crystal, space group, case, theory, remark, result, experimental value
InVO4, I4_1/a, at the lattice parameters of ScVO4, PET-MAD-S 1.6 (machine-learned potential), without LO-TO splitting, highest zone-center phonon 850 cm⁻¹, unstrained InVO4 (Cmcm): highest zone-centre phonon = 918 cm⁻¹ (Raman)
shandite-type Pd3Pb2S2, -, -, DFT-r2SCAN, -, formation energy -0.48 eV per atom, -
CsRbSr2P2, P4mm, -, PBEsol+D3, -, formation energy -0.89 eV per atom, -
Sr2P2TeO9, P-1, electron transport, HSE06 with spin–orbit coupling, -, Seebeck coefficient at 300 K (doping 1e+18 per cm³) -603 μV/K; Seebeck coefficient at 300 K (doping 1e+19 per cm³) -405 μV/K; Seebeck coefficient at 300 K (doping 1e+20 per cm³) -210 μV/K; Seebeck coefficient at 300 K (doping 1e+21 per cm³) -43 μV/K, -
ScNbCo2Bi2, Pmn2_1, evaluated at temperature T = 300 K, DFT-r2SCAN, -, frequency below which heat is carried in 100 nm grains (50%) 71 cm-1; frequency below which heat is carried in 100 nm grains (90%) 111 cm-1, -
LaPd4Ga6, P-6m2, -, DFT-r2SCAN, -, "electrons per atom (filled shells, Ga 4s) 1.1; band centre from the Fermi level (filled shells, Ga 4s) -6.49 eV; electrons per atom (filled shells, Ga 4p) 2.0; band centre from the Fermi level (filled shells, Ga 4p) -3.63 eV", -
KAg4F7, Cm, -, DFT-r2SCAN, -, mean Bader basin volume (K) 17.4 Å³; mean Bader basin volume (Ag) 16.8 Å³; mean Bader basin volume (F) 13.3 Å³, -
C38H16Cl8O4S4, P-1, -, r²SCAN+rVV10, -, volume 12.5 Å³ per atom, -
hexagonal Re(0001)/orthorhombic Sb2Se3(100), -, -, r²SCAN+rVV10, this method failed a lab check: work of separation, work of separation 1.91 J/m², -
Ge(110) with a TiSb2 overlayer, -, -, r²SCAN with HSE06 band edges, this method failed its lab check, electron barrier 0.52 eV; hole barrier 0.13 eV, -
α-Ga2O3, R-3c, Al on Ga's site, r²SCAN with HSE06 band edges, -, zero phonon line (electron capture at charge +1) 3.87 eV; relaxation energy (electron capture at charge +1) 1.35 eV; mean phonon energy (electron capture at charge +1) 56 meV; lower bound on the Huang Rhys factor (electron capture at charge +1) 24.1; classical barrier to nonradiative capture (electron capture at charge +1) 1.18 eV; emission peak if radiative (electron capture at charge +1) 2.53 eV, -
Hf3Zr3GaBi2, P-62m, -, DFT-r2SCAN, -, plasma frequency 2.00 eV; rms Fermi velocity 3.35 ×10⁵ m/s; resistivity times mean free path 43.3 ×10⁻¹⁶ Ω m²; lowest plasma frequency 1.41 eV; highest plasma frequency 2.82 eV; resistivity times mean free path along best axis 22.3 ×10⁻¹⁶ Ω m², -
Mg5Zn, P-6m2, -, DFT-HSE06, -, computed band gap 0.00 eV, -
BaTc electrode on amorphous HfO2, -, -, DFT-r2SCAN, a learned potential made the glass, work function of the parted electrode 2.296 eV; unrelaxed work of separation 2.070 J/m², -
C13H16O2, P2_1, -, r²SCAN+rVV10, -, "electrons per atom (filled shells, C 2p) 2.8; band centre from the valence band top (filled shells, C 2p) -4.64 eV; electrons per atom (filled shells, H 1s) 0.7; band centre from the valence band top (filled shells, H 1s) -5.11 eV; electrons per atom (filled shells, O 2p) 4.5; band centre from the valence band top (filled shells, O 2p) -3.21 eV", -
NbPt3, Pmmn, (001) surface, r²SCAN+rVV10, -, work function 5.33 eV, -
CoHf6Cl15, Im-3m, -, DFT-HSE06, -, computed least direct gap 2.09 eV; computed band gap with spin-orbit coupling 1.97 eV; computed least direct gap with spin-orbit coupling 1.97 eV, -
Zr2ON2, P1, "point defect C_{N}, Wyckoff site 1a, x = 0.98, y = 1.0, z = 0.74", r²SCAN with HSE06 band edges, -, unpaired electrons (charge +2) 1; unpaired electrons (charge +1) 0.00; unpaired electrons (charge -1) 0.00, -
Hf3Ta2Ga3, P6_3/mcm, -, AM05, -, density of states within about 0.4 eV of the Fermi level 0.565 states/eV per atom, -
NbPd12Zn3, P4/mmm, -, DFT-r2SCAN, -, mean Bader charge (Nb) 1.56 e; mean Bader charge (Pd) -0.27 e; mean Bader charge (Zn) 0.56 e, -
La8Sc2In, C2/m, -, DFT-r2SCAN, "metallic, and in good metals electrons carry most of the heat", bulk over shear modulus 1.58; longitudinal sound speed 3.05 km/s; transverse sound speed 1.79 km/s; mean sound speed 1.98 km/s; Debye temperature 183 K; minimum lattice thermal conductivity 0.35 W/(m K), -
Pt2HfSn, Cmcm, -, DFT-r2SCAN, -, states at the Fermi level per eV per atom of its element (Pt 5d) 0.22; states at the Fermi level per eV per atom of its element (Hf 5d) 0.55; states at the Fermi level per eV per atom of its element (Sn 5s) 0.063; states at the Fermi level per eV per atom of its element (Sn 5p) 0.33, -
AgPH2S4, P1, -, DFT-r2SCAN, -, mean Bader basin volume (Ag) 23.0 Å³; mean Bader basin volume (P) 10.1 Å³; mean Bader basin volume (H) 6.8 Å³; mean Bader basin volume (S) 29.2 Å³, -
KLa2MnO5, Immm, uud spin arrangement, DFT-HSE06, -, magnetic moment 0.15 μB per atom, -
Bi2Te2BrCl, P3m1, -, r²SCAN+rVV10, -, "band centre from the valence band top (filled shells, Te 5p) -1.79 eV; electrons per atom (filled shells, Br 4p) 5.4; band centre from the valence band top (filled shells, Br 4p) -2.40 eV; electrons per atom (filled shells, Cl 3p) 5.5; band centre from the valence band top (filled shells, Cl 3p) -2.93 eV", -
RbKNpBr6, P-31c, -, r²SCAN+rVV10, -, electron density of states mass 14 m_e; effective density of conduction states at 300 K 1.4e+21 per cm³; distance to the next conduction band of its spin 0.00 eV; distance to the conduction bottom of the other spin 0.59 eV; hole mass 11 m_e; hole density of states mass 9.5 m_e, -
Ba2SnS3F2, Pnma, -, r²SCAN shifted to the HSE06 gap, -, refractive index at long wavelengths 2.07; electronic permittivity 4.28; refractive index at 589 nm 2.15; birefringence at long wavelengths 0.121; birefringence at 589 nm 0.140; Abbe number 18, -
LuBiO4, I4_1/a, -, DFT-r2SCAN, -, electron effective mass 0.33 electron masses, -
Mn3Fe2, R-3m, -, DFT-r2SCAN, -, absorption of a small sphere in water (400 to 700 nm) 18 μm²/μm³; absorption of a small sphere in water (700 to 1350 nm) 4.9 μm²/μm³, -
MgCd3S4, P-43m, -, derived from ABINIT (r²SCAN) and from the RPA on formation and cohesion (on r²SCAN's orbitals), -, excess of the RPA's formation energy over the functional's 0.01 eV per atom, -
La3InCu4O8, R-3m, -, vdW-DF, doubtful, hole mass (harmonic mean over directions) 2.107 m_e, -
TlCd3O4, Pmn2_1, -, DFT-r2SCAN, -, formation energy -1.03 eV per atom, -